Slack's formula on PBEsol's elastic constants run on KMoO6V [Cm] finished: lattice thermal conductivity at 300 K from the Slack model = 2.1 W/(m·K)
the Bethe-Salpeter equation (on r2SCAN's bands) run on K2O4Te [I4/mmm], gap: HSE06 finished: BSE binding energy of the lowest singlet exciton = 0.881 eV, ΔEST = 299.9 meV
PET-OMat-S+D3(BJ) (machine-learned potential) run on ordered HfSnS1.5Se2.5 [Cm], two-dimensional crystal, 1 layer finished: energy of cleavage = 0.36 J/m^2
DFT (r2SCAN) run on Bi5Cd4 [R-3m] finished: crystal density = 9.56 g/cm³, energy above the convex hull of competing phases = 78 meV atom⁻¹, cohesive energy per atom = 1.67 eV/atom, total DOS at the Fermi energy = 0.43 per eV per atom
DFT (r2SCAN) run on O4SnZn2 [P4122] finished: E_form = -1.73 eV/atom
DFT (r2SCAN) run on H6Na2Si [Fm-3m] finished: E_form = -0.14 eV/atom
PBEsol on HSE06 bands+SOC run on CuAu-ordered Ga0.5Al0.5N [P-4m2] finished: c-axis electron mobility μn (300 K) = 916.4 cm2/V·s, μe,⊥(300 K) along the strain-plane normal = 916.4 cm2/V·s, μp at 300 K (isotropic average) = 62.80 cm2/V·s, hole mobility perpendicular to the c axis at 300 K = 66.64 cm2/V·s, hole mobility along the c axis at 300 K = 55.12 cm2/V·s, mean μp within the strained plane at T = 300 K = 66.64 cm2/V·s; vs measured: Ga0.5Al0.5N (alloy, P63mc): electron mobility 74 cm²/(V s) (film, 4.4e+18 carriers per cm³, n-type, Si-In co-doped), electron mobility 33.6 cm²/(V s) (film, doped, 1.4e+18 carriers per cm³, 295 K, Hall mobility, van der Pauw Hall effect); Ga0.5Al0.5N (alloy, wurtzite, P63mc): hole mobility 2.7 cm²/(V s) (film, 2.2e+17 carriers per cm³, p-type, Mg-doped, on AlN/sapphire template)
DFT (r2SCAN) run on PON [Cc] finished: crystal density = 2.92 g/cm³, cohesive energy per atom = 4.93 eV/atom